First-principles data

| formula | space group | case | method | result | experiment |
|---|---|---|---|---|---|
| monoclinic Rb3LiU2Se6 | C2/m | - | r2SCAN+rVV10 | sizes of spin moments (with spin-orbit coupling, U) 1.90 μB; net spin moment (with spin-orbit coupling) 3.77 μB per formula unit | - |
| orthorhombic Sc2PdPtGa4 | Amm2 | - | DFT (r2SCAN) | shear modulus 57.1 GPa; Young's modulus 149 GPa; Poisson ratio 0.30; density 8.28 g/cm³; hydrostatic bulk modulus 123 GPa; universal anisotropy index 0.71 | - |
| rhombohedral Ti2NbC | R-3m | - | DFT (r2SCAN) | states at the Fermi level 1.02 per eV per atom | - |
| cubic Cs2SiF6 | Fm-3m | - | DFT (r2SCAN) | volume 19.4 Å³ per atom | volume 19.52 Å³/atom (diffraction) |
| PtGeS | Pca21 | - | DD-RSH-CAM with spin-orbit coupling | theoretical excess of the least direct gap over the band gap by DD-RSH-CAM 0.55 eV | - |
| Mg8AgAu2 | C2/m | - | DFT (r2SCAN) | interband ε2 (3 eV) 4.1; interband ε2 (5 eV) 1.4 | - |
| tetragonal CaSn4Te5 | I4/mmm | - | r2SCAN+rVV10 | electron effective mass 0.19 electron masses | - |
| Sc3InN0.25C0.75 | Pm-3m | randomly substituted solid solution | DFT (r2SCAN) | volume 18.5 Å³ per atom | - |